formula	symmetry	theory	result	measured
Zr4NbRu5	P4/mmm	r²SCAN	G 81.4 GPa; elastic modulus 215 GPa; Poisson's ratio 0.32; crystal density 9.43 g/cm³; bulk modulus B 202 GPa; universal anisotropy index A^U 0.22	-
TiTaGaC	P-6m2	r²SCAN	G 124 GPa; elastic modulus 303 GPa; Poisson's ratio 0.22; crystal density 9.33 g/cm³; bulk modulus B 183 GPa; universal anisotropy index A^U 0.07	-
Sr2Zn5Ga	Cmcm	r²SCAN	G 25.0 GPa; elastic modulus 64.2 GPa; Poisson's ratio 0.28; crystal density 5.51 g/cm³; bulk modulus B 49.3 GPa; universal anisotropy index A^U 0.14	-
Ti4ZnC2Bi	P-6m2	r²SCAN	G 75.1 GPa; elastic modulus 188 GPa; Poisson's ratio 0.25; crystal density 6.87 g/cm³; bulk modulus B 124 GPa; universal anisotropy index A^U 0.19	-
Sc6Mg2ON	Fm-3m	r²SCAN	G 71.2 GPa; elastic modulus 170 GPa; Poisson's ratio 0.19; crystal density 3.18 g/cm³; bulk modulus B 92.8 GPa; universal anisotropy index A^U 0.21	-
Ta5Sb4	I4/m	r²SCAN	G 59 GPa; elastic modulus 150 GPa	-
NbV4Mo	F-43m	r²SCAN	G 74.0 GPa; elastic modulus 199 GPa; Poisson's ratio 0.34; crystal density 7.43 g/cm³; bulk modulus B 213 GPa; universal anisotropy index A^U 0.00	-
dinickel silicide (Ni2Si)	Pnma	r²SCAN	G 72 GPa; elastic modulus 194 GPa	Young's modulus 160.88 GPa
Sr2ZnGe2Si	P63/mmc	r²SCAN	G 38.2 GPa; elastic modulus 92.6 GPa; Poisson's ratio 0.21; crystal density 4.68 g/cm³; bulk modulus B 52.2 GPa; universal anisotropy index A^U 0.21	-
Ag2Mo2O7	P-1	r²SCAN	G 17.9 GPa; elastic modulus 49.0 GPa; Poisson's ratio 0.37; crystal density 5.90 g/cm³; bulk modulus B 51.0 GPa; universal anisotropy index A^U 1.6	-
rock-salt dysprosium monosulfide	-	r²SCAN	G 49.0 GPa; elastic modulus 127 GPa; Poisson's ratio 0.30; crystal density 7.75 g/cm³; bulk modulus B 106 GPa; universal anisotropy index A^U 3.5	-
Ti3SnN	Cmcm	r²SCAN	G 70 GPa; elastic modulus 182 GPa	-
La2Rh2In3	C2/m	r²SCAN	G 26.8 GPa; elastic modulus 72.5 GPa; Poisson's ratio 0.35; crystal density 8.38 g/cm³; bulk modulus B 80.8 GPa; universal anisotropy index A^U 2.1	-
calcium boride (CaB6)	Pm-3m	r²SCAN	G 92.3 GPa; elastic modulus 231 GPa; Poisson's ratio 0.25; crystal density 2.46 g/cm³; bulk modulus B 155 GPa; universal anisotropy index A^U 3.7	Young's modulus 451.11 GPa (293 K), density 2.49 g/cm³ (cubic), bulk modulus 170 GPa (powder, synchrotron XRD in a diamond anvil cell at room temperature)
Mg2Hf3	P-3m1	PBEsol	G 31 GPa; elastic modulus 83 GPa	-
Nb3P2	Pnma	r²SCAN	G 93 GPa; elastic modulus 242 GPa	-
europium(III) oxybromide (EuOBr)	P4/nmm	r2SCAN+rVV10	G 27.3 GPa; elastic modulus 66.6 GPa; Poisson's ratio 0.22; crystal density 6.71 g/cm³; bulk modulus B 24.5 GPa; universal anisotropy index A^U 3.8	density 6.67 g/cm³
Sm4Re3Al5	Amm2	r²SCAN	G 61 GPa; elastic modulus 153 GPa	-
Cu5TaO6	P-1	r2SCAN+U	G 36 GPa; elastic modulus 98 GPa	-
W2OsN	P-6m2	r²SCAN	G 194 GPa; elastic modulus 498 GPa	-
Au2InSb	P-6m2	r²SCAN	G 23.8 GPa; elastic modulus 65.5 GPa; Poisson's ratio 0.38; crystal density 11.4 g/cm³; bulk modulus B 89.6 GPa; universal anisotropy index A^U 1.0	-
SrZn2N2	P-3m1	r²SCAN	G 83.1 GPa; elastic modulus 203 GPa; Poisson's ratio 0.22; crystal density 6.10 g/cm³; bulk modulus B 122 GPa; universal anisotropy index A^U 0.04	-
CsHo2Te3	R3m	PBEsol	G 20 GPa; elastic modulus 52 GPa	-
Cd2SnSiP4	I-4	r²SCAN	G 36 GPa; elastic modulus 93 GPa	-
magnesium polonide (MgPo)	F-43m	r2SCAN+rVV10	G 11.1 GPa; elastic modulus 30.0 GPa; Poisson's ratio 0.35; crystal density 5.33 g/cm³; bulk modulus B 33.4 GPa; universal anisotropy index A^U 1.0	MgPo (NiAs type, P63/mmc): density 6.7 g/cm³ (calculated from lattice parameters)
La4BiSbSe2	P2/m	r2SCAN+rVV10	G 35.1 GPa; elastic modulus 89.1 GPa; Poisson's ratio 0.27; crystal density 6.83 g/cm³; bulk modulus B 63.9 GPa; universal anisotropy index A^U 1.9	-
uzonite (tetraarsenic pentasulfide)	-	r2SCAN+rVV10	G 8.5 GPa; elastic modulus 21.3 GPa; Poisson's ratio 0.25; crystal density 3.36 g/cm³; bulk modulus B 14.2 GPa; universal anisotropy index A^U 0.64	density 3.385 g/cm³ (uzonite)
C8HCsN4O2	P-1	r2SCAN+rVV10	G 5.4 GPa; elastic modulus 14.5 GPa; Poisson's ratio 0.35; crystal density 2.33 g/cm³; bulk modulus B 14.9 GPa; universal anisotropy index A^U 13	-
YAgIn5	P4/mmm	r²SCAN	G 18.6 GPa; elastic modulus 50.4 GPa; Poisson's ratio 0.36; crystal density 7.43 g/cm³; bulk modulus B 58.5 GPa; universal anisotropy index A^U 0.36	-
RbZr2SeS3	Cmcm	r2SCAN+rVV10	G 22 GPa; elastic modulus 54 GPa	-
Tb5Br8	C2/m	r2SCAN+rVV10	G 14.8 GPa; elastic modulus 37.3 GPa; Poisson's ratio 0.26; crystal density 6.04 g/cm³; bulk modulus B 25.2 GPa; universal anisotropy index A^U 0.42	-
SrFe2AsP	I4mm	r²SCAN	G 38.3 GPa; elastic modulus 95.6 GPa; Poisson's ratio 0.25; crystal density 5.37 g/cm³; bulk modulus B 62.2 GPa; universal anisotropy index A^U 0.44	-